DFT results

a learned potential, harmonic, at constant volume, on a structure that the potential relaxed and DFT didn't predicts that ScICl (No. 12) has a harmonic vibrational heat capacity at T = 298 K using a machine-learning force field (MLFF) of 70.8 J/(mol K). PET-OMAD, harmonic (on a structure that the potential relaxed and DFT didn't) gives BeZnSn2As4 (I-4) an edge ratio ν$_{high}$/ν$_{low}$ of the lowest-lying vibrational band gap predicted by an ML potential (1 for a gapless spectrum) of 1.88, an E$_{ZP}$ (ML potential) of 35.7 meV atom⁻¹, a vibrational entropy at 298 K from a machine-learning potential of 268.8 J/(mol K) and a harmonic vibrational heat capacity at T = 298 K using a machine-learning force field (MLFF) of 181.6 J/(mol K). In experiments on Nb (Im-3m) at ambient pressure, the linear thermal expansion coefficient is 7.1 10⁻⁶/K (295 K), the Grüneisen parameter is 1.68 (at normal volume (V/V0 = 1)) and the heat capacity is 25.1 J/(mol K) (300 K). In experiments on Nb (bcc, Im-3m) at ambient pressure, the standard entropy is 36.5 J/(mol K) (298 K, uncertain). PET-OMAD-S (machine-learned potential) predicts that Nb (Im-3m) (at 6 GPa) has a coefficient of linear expansion at 300 K averaged over the three principal axes of 8.403 10⁻⁶/K, a thermodynamic Grüneisen parameter γ$_{th}$ at 300 K of 1.807, a C$_{p}$ at 300 K of 24.20 J/(mol K) and a S at 298.15 K of 35.75 J/(mol K). PET-OMAD-S (machine-learned potential) predicts that ordered Zn$_{0.5}$Cd$_{0.5}$Se (No. 8) has a coefficient of linear expansion at 300 K averaged over the three principal axes of 6.559 10⁻⁶/K, a thermodynamic Grüneisen parameter γ$_{th}$ at 300 K of 0.692, a C$_{p}$ at 300 K of 48.00 J/(mol K) and a S at 298.15 K of 80.48 J/(mol K). Experiment gives NiAl (Pm-3m) a linear thermal expansion coefficient of 15.1 10⁻⁶/K (B2 (CsCl type)), a heat capacity of 10.984 cal/(mol K) (298 K) and a standard entropy of 54.1 J/(mol K) (cubic, 298 K). PET-OMAD-S (machine-learned potential) predicts that CsCl-type nickel monoaluminide (NiAl) has a coefficient of linear expansion at 300 K averaged over the three principal axes of 14.29 10⁻⁶/K, a thermodynamic Grüneisen parameter γ$_{th}$ at 300 K of 2.108, a C$_{p}$ at 300 K of 45.96 J/(mol K) and a S at 298.15 K of 52.84 J/(mol K). PBEsol, quasi-harmonic to first order, at constant pressure gives NaCl-type lanthanum antimonide (LaSb) a PBEsol specific heat at constant pressure at 300 K of 49.6 J/(mol K). DFT-PBEsol predicts that Hg$_{2}$ZnTe$_{3}$ (No. 119) has a lowest optical phonon frequency at Γ (imaginary shown as negative) of 21.65 cm^-1, a coefficient of linear expansion at 300 K averaged over the three principal axes of 6.933 10⁻⁶/K, a thermodynamic Grüneisen parameter γ$_{th}$ at 300 K of 0.732, a C$_{p}$ at 300 K of 146.88 J/(mol K) and a S at 298.15 K of 294.96 J/(mol K). r2SCAN, harmonic, at constant volume predicts that L10 TiGa (No. 123) has a molar heat capacity at constant volume at 298 K (harmonic, r²SCAN) of 46.0 J/(mol K). Experiment gives Mg (P63/mmc) a linear thermal expansion coefficient of 26.1 10⁻⁶/K (cph), a linear thermal expansion coefficient of 27.1 10⁻⁶/K (in the basal plane, 293 K), a linear thermal expansion coefficient of 26 10⁻⁶/K (along c, 293 K), a Grüneisen parameter of 1.51 (expansion) and a heat capacity of 24.9 J/(mol K) (hcp, 293 K). PET-OMAD-S (machine-learned potential) predicts that hcp magnesium (Mg) has a lowest optical phonon frequency at Γ (imaginary shown as negative) of 127.1 cm^-1, a coefficient of linear expansion at 300 K averaged over the three principal axes of 27.09 10⁻⁶/K, an α$_{⊥c}$(300 K) of 27.73 10⁻⁶/K, a linear expansion coefficient α$_{∥c}$ at 300 K of 25.81 10⁻⁶/K, a thermodynamic Grüneisen parameter γ$_{th}$ at 300 K of 1.657 and a C$_{p}$ at 300 K of 24.44 J/(mol K). In the lab, NaBr (Fm-3m) shows a linear thermal expansion coefficient of 42 10⁻⁶/K (rocksalt, 293 K), a Grüneisen parameter of 1.56 (298.15 K, thermodynamic), a heat capacity of 51.4 J/(mol K) (298 K) and a standard entropy of 86.82 J/(mol K) (single crystal, 298.15 K, low-temperature calorimetry). DFT (LDA) gives rock-salt NaBr (Fm-3m) a coefficient of linear expansion at 300 K averaged over the three principal axes of 33.54 10⁻⁶/K, a thermodynamic Grüneisen parameter γ$_{th}$ at 300 K of 1.650, a C$_{p}$ at 300 K of 50.72 J/(mol K) and a S at 298.15 K of 81.94 J/(mol K). r2SCAN+rVV10, harmonic, at constant volume gives Nb$_{3}$Te$_{4}$ (No. 176) (element: Te) a molar heat capacity at constant volume at 298 K (harmonic, r²SCAN) of 166.6 J/(mol K). PET-MAD, harmonic (on a structure that the potential relaxed and DFT didn't) gives MgBe$_{2}$H$_{6}$ (No. 15) an edge ratio ν$_{high}$/ν$_{low}$ of the lowest-lying vibrational band gap predicted by an ML potential (1 for a gapless spectrum) of 1.01, an E$_{ZP}$ (ML potential) of 166.0 meV atom⁻¹, a vibrational entropy at 298 K from a machine-learning potential of 78.3 J/(mol K) and a harmonic vibrational heat capacity at T = 298 K using a machine-learning force field (MLFF) of 95.4 J/(mol K). When RbBr (Fm-3m) is measured, the heat capacity is 52.8 J/(mol K) (298.15 K). a learned potential, quasi-harmonic to first order, at constant pressure, on a structure that the potential relaxed and DFT didn't predicts that NaCl-type rubidium bromide (RbBr) has a constant-pressure heat capacity at 300 K from a machine-learning potential of 51.4 J/(mol K). DFT-PBEsol predicts that ZrTa3C4 (Pmmm) has a lowest optical phonon frequency at Γ (imaginary shown as negative) of 92.63 cm^-1, a coefficient of linear expansion at 300 K averaged over the three principal axes of 5.471 10⁻⁶/K, a thermodynamic Grüneisen parameter γ$_{th}$ at 300 K of 1.912, a C$_{p}$ at 300 K of 149.84 J/(mol K) and a S at 298.15 K of 156.72 J/(mol K). PET-OMAD-S (machine-learned potential) predicts that HInO2 (Pmn21) has a lowest optical phonon frequency at Γ (imaginary shown as negative) of 101.2 cm^-1, a coefficient of linear expansion at 300 K averaged over the three principal axes of 7.433 10⁻⁶/K, a thermodynamic Grüneisen parameter γ$_{th}$ at 300 K of 1.129, a C$_{p}$ at 300 K of 62.16 J/(mol K) and a S at 298.15 K of 61.52 J/(mol K). PBEsol, quasi-harmonic to first order, at constant pressure gives LiSi$_{2}$P$_{3}$ (No. 44) a PBEsol specific heat at constant pressure at 300 K of 121.8 J/(mol K). a learned potential, harmonic, on a structure that the potential relaxed and DFT didn't predicts that Li2Si3B2O10 (P3121) has an edge ratio ν$_{high}$/ν$_{low}$ of the lowest-lying vibrational band gap predicted by an ML potential (1 for a gapless spectrum) of 1.01, an E$_{ZP}$ (ML potential) of 109.9 meV atom⁻¹ and a vibrational entropy at 298 K from a machine-learning potential of 201 J/(mol K). PET-OMAD-S (machine-learned potential) gives dolomite-type MgCdC2O6 (R-3) a coefficient of linear expansion at 300 K averaged over the three principal axes of 9.584 10⁻⁶/K, a thermodynamic Grüneisen parameter γ$_{th}$ at 300 K of 1.137, a C$_{p}$ at 300 K of 159.0 J/(mol K) and a S at 298.15 K of 164.5 J/(mol K). PET-OMat, anharmonic (SCPH), at 300 K, on a structure that the potential relaxed and DFT didn't gives LaMgGeH (P4/nmm) (temperature: 300) a mean atomic volume at 300 K by SCPH with a machine-learned force field (MLFF) of 19.37 A^3/atom and a SCPH vibrational entropy S$_{vib}$ at 300 K (MLIP) of 108.4 J/(mol K). Experiment gives CdCl2 (C19, R-3m) a standard entropy of 115.3 J/(mol K) (298 K). Experiment gives CdCl2 (R-3m) a heat capacity of 17.9 cal/(mol K) (298 K). PET-OMAD-S (machine-learned potential) gives CdCl2 (Pnnm) a lowest optical phonon frequency at Γ (imaginary shown as negative) of 52.59 cm^-1, a coefficient of linear expansion at 300 K averaged over the three principal axes of 25.02 10⁻⁶/K, a thermodynamic Grüneisen parameter γ$_{th}$ at 300 K of 1.501, a C$_{p}$ at 300 K of 74.04 J/(mol K) and a S at 298.15 K of 121.32 J/(mol K). PET-MAD, harmonic (on a structure that the potential relaxed and DFT didn't) gives V$_{3}$O (No. 12) (element: O) an edge ratio ν$_{high}$/ν$_{low}$ of the lowest-lying vibrational band gap predicted by an ML potential (1 for a gapless spectrum) of 1.09, an E$_{ZP}$ (ML potential) of 54.9 meV atom⁻¹, a vibrational entropy at 298 K from a machine-learning potential of 80.4 J/(mol K), a harmonic vibrational heat capacity at T = 298 K using a machine-learning force field (MLFF) of 83.6 J/(mol K), an average vibrational frequency of O from a machine-learning potential of 434 cm^-1 and a one-dimensional root-mean-square displacement of oxygen at 298 K (MLIP) of 0.068 Å. DFT-PBEsol predicts that BaMg$_{2}$As$_{2}$ (No. 12) has a coefficient of linear expansion at 300 K averaged over the three principal axes of 12.63 10⁻⁶/K, a thermodynamic Grüneisen parameter γ$_{th}$ at 300 K of 1.257, a C$_{p}$ at 300 K of 119.20 J/(mol K) and a S at 298.15 K of 172.60 J/(mol K). DFT-PBEsol predicts that tetragonal hafnium dihydride (HfH2) has a coefficient of linear expansion at 300 K averaged over the three principal axes of 5.589 10⁻⁶/K, a thermodynamic Grüneisen parameter γ$_{th}$ at 300 K of 1.357, a C$_{p}$ at 300 K of 29.511 J/(mol K) and a S at 298.15 K of 40.53 J/(mol K). PBEsol, quasi-harmonic to first order, at constant pressure, with the electrons' part, if any gives ordered Ba$_{0.875}$Sr$_{0.125}$ (No. 65) a PBEsol specific heat at constant pressure at 300 K of 26.0 J/(mol K).